Computed values

compound, space group, case, measured, theory, remark, result
Nb3Ir2Se10, P-1, -, -, r2SCAN+rVV10, -, Ir 5d projected DOS at the Fermi level (states/eV per Ir atom) 0.35; Nb 4d projected DOS at the Fermi level (states/eV per Nb atom) 0.44; Se 4p projected DOS at the Fermi level (states/eV per Se atom) 0.23
Ca2Ag6Ga3, P-62m, -, -, r2SCAN, -, magnitude of CQ(Ga) 20.6 MHz; highest Ga NQR frequency 10.4 MHz
lanthanum palladium zinc arsenide La2Pd3ZnAs4, P-4m2, -, -, r2SCAN, -, interband ε2 at 0.5 eV 63; interband ε2 at 0.75 eV 37; interband ε2 at 1 eV 24; interband ε2 at 1.25 eV 15; interband ε2 at 1.5 eV 14; interband ε2 at 2 eV 15
ordered Mg0.25Zn0.75Se0.5Te0.5, P3m1, -2.4% biaxial strain in the (0001) plane, -, evGW@r2SCAN, -, computed energy gap 2.2 eV
Cs2PdPt3O6, R-3m, -, -, r2SCAN shifted to the HSE06 gap, -, static refractive index n(0) 2.52; high-frequency dielectric constant 6.36; real refractive index (589 nm) 1.80; birefringence in the long-wavelength limit 0.645; birefringence at a wavelength of 589 nm 0.338; absorption threshold for vertical transitions at α = 1 μm⁻¹ 1.46 eV
Sc-Ni-Cu compound Sc6Ni2Cu, Immm, -, -, r2SCAN, -, g(EF) 1.11 per eV per atom
HoNi10Si2, P4/nmm, -, -, r2SCAN, -, modulus of rigidity (G) 83.4 GPa; E-modulus 218 GPa; Poisson ratio (ν) 0.31; D_calc 8.88 g/cm3; inverse volume compressibility 189 GPa; AU 0.11
Y-Al compound Y2Al3, Immm, -, -, r2SCAN, -, R(450 nm) 48 %; R(550 nm) 53 %; R(633 nm) 55 %; R(650 nm) 55 %
monoclinic BaCO3, P21/m, -, -, HISS, -, computed lowest direct bandgap 7.318 eV
rubidium iron selenide RbFe2Se3, Cmcm, at 600 K, -, r2SCAN+rVV10, -, cubic-to-harmonic force ratio in percent at classical thermal displacements 30; Γ_4ph as a percentage of Γ_total for heat-carrying phonons 31; wave-like tunneling share of κL in percent 21
C8H4ClNO2, Pna21, -, -, r2SCAN + SOC, -, spin-splitting energy ΔE (VB) 1 meV; conduction-band spin splitting Δc 0.00 meV
calcium bismuth gallium oxide CaBiGaO5, C2/c, -, -, r2SCAN, -, "electron effective mass mn* (density of states) 0.39 m₀; effective conduction band density of states (300 K) 6.1e+18 cm^-3; energy difference between the first and second conduction bands 1.93 eV; valence-band hole effective mass 3.0 m₀; m*_DOS,h 3.8 m₀; valence band effective density of states Nv at 300 K 1.9e+20 cm^-3"
ScTl2SbTe4, P2/m, "Ge substituting for Sb, 1 in 4", -, r2SCAN, -, unit cell dimension a 7.605 angstrom; b lattice parameter 4.336 angstrom; cell parameter along the c axis 8.288 angstrom; average nearest-neighbor distance at the 6-coordinate dopant site 3.001 angstrom; relative variation of the volume per atom -1.903 %
Tl3VS4, I-43m, -, -, r2SCAN and r2SCAN+rVV10, signs depend on the cell's orientation, r41^el -1.27 pm/V
SrGdAgTe2Se, Cmcm, Gd-155 Moessbauer spectrometry, -, r2SCAN+rVV10, -, Gd isomer shift relative to the SmPd3 source 0.57 mm/s; quadrupole coupling eQV_zz at the Gd site -1.38 mm/s; principal EFG component Vzz at the Gd site -3.14 ×10²¹ V/m²; asymmetry parameter η of the Gd EFG tensor 0.87
copper iridium oxide CuIrO2, R-3m, -, -, r2SCAN, -, average volume per atom 11 Å³ per atom
RhSi3P3, P21, electrons, -, r2SCAN + SOC, -, maximum PF/τ at 300 K 18 ×10¹⁰ W/(m K² s); maximum PF/τ at 600 K 39 ×10¹⁰ W/(m K² s); maximum PF/τ at 900 K 51 ×10¹⁰ W/(m K² s)
ordered Ga0.5Al0.5N, P3m1, hole carriers, -, HSE06 + SOC, -, absolute Seebeck coefficient S(T = 900 K) at doping level N = 1e+18 cm⁻³ 780 μV/K; absolute Seebeck coefficient S(T = 900 K) at doping level N = 1e+19 cm⁻³ 582 μV/K; absolute Seebeck coefficient S(T = 900 K) at doping level N = 1e+20 cm⁻³ 385 μV/K; absolute Seebeck coefficient S(T = 900 K) at doping level N = 1e+21 cm⁻³ 199 μV/K
Ga3Al5PAs7, Pm, -, -, r2SCAN, -, CBM effective mass 0.16 m₀
potassium nickel vanadium sulfide K2NiVS4, Fddd, -, -, r2SCAN+rVV10, -, "constant-volume specific heat (Cv, 298 K) 0.569 J/(g K)"
rubidium cerium neptunium sulfide Rb2Ce2NpS6, C2/m, -, -, r2SCAN+rVV10, -, electron effective mass along [010] 10 m₀; electron m* at 4° relative to the a axis 30 m₀
Ti-Nb-Ru-Al compound Ti2NbRuAl4, Pmmm, -, -, HSE06, -, computed energy gap 0.0 eV
zinc yttrium nitride ZnY3N, Pm-3m, -, -, HSEsol, -, DOS near EF (about ±0.2 eV) 0.595 states/eV per atom; VRH shear modulus G 69.68 GPa; aggregate Young's modulus Y (VRH) 166.2 GPa; elastic stiffness c11 188.6 GPa; elastic stiffness c12 40.75 GPa; elastic stiffness c44 67.01 GPa
silver tantalum oxide Ag2Ta4O11, R-3c, -, -, r2SCAN, -, F_vib(50 K) 62 meV atom⁻¹; F_vib(100 K) 59 meV atom⁻¹; F_vib(200 K) 46 meV atom⁻¹; F_vib(298 K) 25 meV atom⁻¹; F_vib(600 K) -75 meV atom⁻¹; F_vib(1000 K) -263 meV atom⁻¹
film of rock-salt NbN(100) on Cu2CdSiS4(010), -, -, -, r2SCAN+rVV10 with HSE06 band edges, this method failed a lab check: a barrier's change between two metals on one substrate, electron injection barrier 0.40 eV; hole injection barrier 1.96 eV
CdHg2S2Se, Cmc21, at 1.5 GPa, -, r2SCAN, -, average volume per atom 26 Å³ per atom
zirconium sulfide Zr9S2, I41/amd, "(101) face, S (out of ZrS2) termination above Zr, Zr, 3 Zr, Zr, 2 Zr, Zr2S2, Zr, 6 Zr, Zr, Zr2S2, 2 Zr, Zr, 3 Zr, Zr, Zr, ZrS2 and 2 Zr", -, r2SCAN, -, WF 3.4 eV
TiAlN2(001) [rock salt (100)]/Mg2Ge(110) stack, -, -, -, r2SCAN+rVV10, this method failed a lab check: work of separation, work of separation W_sep 1.20 J/m^2
carbon dioxide (CO2), P42/mnm, at 8 GPa, "CO2 (Pa-3) at ambient pressure: volume 14.82 Å³/atom (150 K, diffraction)", HSE06+D3, -, average volume per atom 11 Å³ per atom
lishizhenite (ZnFe2(SO4)4·14H2O), -, -, -, r2SCAN+U+rVV10, -, electron occupation of the 3d subshell per zinc atom 10; centroid of the occupied Zn 3d PDOS (E_VBM = 0) -2.86 eV; electron occupation of the 3d subshell per iron atom 5.6; centroid of the occupied Fe 3d PDOS (E_VBM = 0) -6.02 eV; electron occupation of the 1s subshell per hydrogen atom 0.4; centroid of the occupied H 1s PDOS (E_VBM = 0) -6.98 eV
Sc-Ni-Ga compound ScNi4Ga, Cmmm, -, -, HSE06, -, bulk modulus B0 159 GPa
LiNb3O8, P21/c, -, -, "r2SCAN, Reuss's bound at 300 K", -, r2SCAN Reuss-averaged bulk modulus at 300 K 98.5 GPa